First-principles data

r2SCAN+U gives Cr8O21 in P-1 a bulk modulus of 29 GPa.

r²SCAN gives Mn4CuAl5 in P4/mmm an elastic constant (C11) of 217 GPa, an elastic constant (C12) of 33.8 GPa, an elastic constant (C13) of 79.2 GPa, an elastic constant (C33) of 126 GPa, an elastic constant (C44) of 119 GPa and an elastic constant (C66) of 90.6 GPa.

r2SCAN with HSE06 band edges predicts that Si(001) with an YTe overlayer (remark: this method failed its lab check) has an electron barrier of 0.22 eV and a hole barrier of 0.90 eV.

r²SCAN gives a dilute Ga solute in V5Si3 in P63/mcm (remark: it replaces Si) a heat of solution at saturation of 0.38 eV and a change of volume of 2.6 Å³ per solute atom.

r2SCAN+rVV10 with HSE06 band edges gives a hexagonal InN(11-20)/orthorhombic AlInN2(010) [wurtzite (10-10)] heterostructure, lattice match 2 a valence offset (film less substrate) of 0.564 eV and a conduction offset (film less substrate) of -1.27 eV.

r²SCAN gives K2Mg(H2P2O7)2·2H2O in P-1 an elastic constant (C11) of 66.7 GPa, an elastic constant (C12) of 11.0 GPa, an elastic constant (C13) of 3.6 GPa, an elastic constant (C22) of 54.9 GPa, an elastic constant (C23) of 15.8 GPa and an elastic constant (C33) of 53.4 GPa.

PBEsol predicts that VMnPd6 in P4/mmm has a resistivity at 300 K (a) of 21 μΩ cm and a resistivity at 300 K (c) of 69 μΩ cm.

PBEsol predicts that a (100)-oriented YMn2B2 surface in I4/mmm (3.4 Å thick film) has a density of states within about 0.2 eV of the Fermi level of 0.974 states/eV per atom, a spin polarisation near the Fermi level of -52.29 % and a largest spin moment on one atom of 2.515 μB.

r2SCAN+rVV10 gives rhombohedral YOF(0001) on rhombohedral Bi2Te2Se(0001) a work of separation of 0.23 J/m², a shortest distance across of 3.15 Å and an interface dipole of -0.11 eV.

r²SCAN predicts that Zr5Pt in P4/mmm has a mean Bader charge (Zr) of 0.42 e and a mean Bader charge (Pt) of -1.87 e.

r²SCAN predicts that Zr4Co7Ge6 in Im-3m has a mean Bader basin volume (Zr) of 13.0 Å³, a mean Bader basin volume (Co) of 13.0 Å³ and a mean Bader basin volume (Ge) of 16.5 Å³.

r²SCAN gives thallium metavanadate in Pbcm a field gradient Vzz (Tl) of -7.68 ×10²¹ V/m², a field gradient's asymmetry (Tl) of 0.84, a field gradient Vzz (V) of -3.56 ×10²¹ V/m², a field gradient's asymmetry (V) of 0.94, a quadrupole coupling size (V) of 4.47 MHz and a highest NQR line (V) of 0.867 MHz.

r2SCAN shifted to the HSE06 gap gives Sr4SnO6 in R-3c an onset of direct absorption at 1 per μm of 4.86 eV, a calculated onset above band gap of 0.17 eV, an onset of direct absorption at 10 per μm of 5.71 eV, a direct absorption at 589 nm of 0.00 per μm and an efficiency of an ideal solar cell 0.5 μm thick by direct absorption of 0.0 %.

r²SCAN gives Ni2PdCu5 in C2/m a mean Bader basin volume (Ni) of 11.3 Å³, a mean Bader basin volume (Pd) of 15.1 Å³ and a mean Bader basin volume (Cu) of 11.1 Å³.

r²SCAN predicts that YTiCu2 in P4/mmm (using the YTiRu2 cell parameters) has a net moment of 0.2 μB/atom.

r2SCAN+rVV10 gives C9H9ClN4O in P-1 an electrons per atom (filled shells, C 2p) of 2.7, a band centre from the valence band top (filled shells, C 2p) of -5.27 eV, an electrons per atom (filled shells, H 1s) of 0.6, a band centre from the valence band top (filled shells, H 1s) of -6.05 eV, an electrons per atom (filled shells, O 2p) of 4.7 and a band centre from the valence band top (filled shells, O 2p) of -3.72 eV.

PET-MAD-S 1.6 (machine-learned potential) gives Ba2Tl2O5 in Ima2 (-1.2% biaxial strain parallel to (001)) (remark: without LO-TO splitting) a top optical phonon of 622 cm-1.

r²SCAN predicts that DyTaO4 in C2/c has a static permittivity of 19. As measured, DyTaO4 (M'-type fergusonite, P2/a, P2/c) has a static permittivity of 19.9 (ceramic, 300 K, infrared reflectivity fit).

r²SCAN predicts that LaScSb in I4/mmm has an energy of formation of -1.0 eV/atom.

r²SCAN predicts that LaCeOs2P2O2 in P4mm has a states at the Fermi level per eV per atom of its element (La 5d) of 0.11, a states at the Fermi level per eV per atom of its element (La 4f) of 0.031, a states at the Fermi level per eV per atom of its element (Ce 5d) of 0.11, a states at the Fermi level per eV per atom of its element (Ce 4f) of 2.68, a states at the Fermi level per eV per atom of its element (Os 5d) of 0.47 and a states at the Fermi level per eV per atom of its element (P 3p) of 0.12.

HSE06 predicts that C2H2O4·2H2O in P2_1/c has a calculated least direct gap of 5.51 eV and a calculated band gap with spin-orbit coupling of 5.44 eV.

r²SCAN gives Cs2Cu(CO3)2 in Fdd2 an electron density of states mass of 12 m_e, an effective density of conduction states at 300 K of 1e+21 per cm³, a distance to the next conduction band of its spin of 2.91 eV, a hole mass of 6.9 m_e, a hole density of states mass of 7.9 m_e and an effective density of valence states at 300 K of 5.6e+20 per cm³.

r²SCAN gives V6PtGe in Pm-3 a colour CIELAB (L*) of 85, a colour CIELAB (a*) of 1, a colour CIELAB (b*) of 4 and a colour CIELAB (C*) of 4.

r²SCAN predicts that Hf3Ni in Cmcm has an electrons per atom (filled shells, Hf 5d) of 3.1, a band centre from the Fermi level (filled shells, Hf 5d) of -1.81 eV, an electrons per atom (filled shells, Ni 3d) of 8.8 and a band centre from the Fermi level (filled shells, Ni 3d) of -2.63 eV.

r²SCAN predicts that Se-site Br in Ni5InSe in P4/mmm (1 out of 4) has a lattice constant a of 3.712 Å, a lattice constant c of 6.675 Å, a mean distance from the doped site to its 8 nearest neighbours of 2.429 Å and a change in volume per atom of 1.207 %.

r²SCAN predicts that NaHf2SnB3 in P-6m2 has an elongation of the equilibrium shape of 1 and a share of the equilibrium shape on its main form of face of 72 %.

DD-RSH-CAM predicts that O-site C in orthorhombic-II hafnium oxide (4c (0.48, 0.25, 0.84)) (remark: further charges may be stable) has a transition level above valence band (-1/-2) of 3.62 eV and a transition level below conduction band (-1/-2) of 2.05 eV.

r²SCAN predicts that Ta5Mn4Ni in P4/mmm has a net moment of 0.0 μB/atom.

r²SCAN gives LaTa4N6 in Cmcm a mean Bader charge (La) of 1.88 e, a mean Bader charge (Ta) of 2.15 e and a mean Bader charge (N) of -1.75 e.

r2SCAN shifted to the HSE06 gap gives GaPaS4 in I41/amd a refractive index at 589 nm (across c) of 3.81 and a refractive index at 589 nm (along c) of 3.92.

r²SCAN predicts that Sr3Ni2Zn2As4 in P-3m1 has a site moments (Ni) of 0.23 μB.

r2SCAN+rVV10 with HSE06 band edges predicts that Cmcm ZrSi2(010) on I-42d ZnGeAs2(100) (remark: this method failed a lab check: a barrier's change between two metals on one substrate) has an electron barrier of 0.71 eV and a hole barrier of 0.31 eV.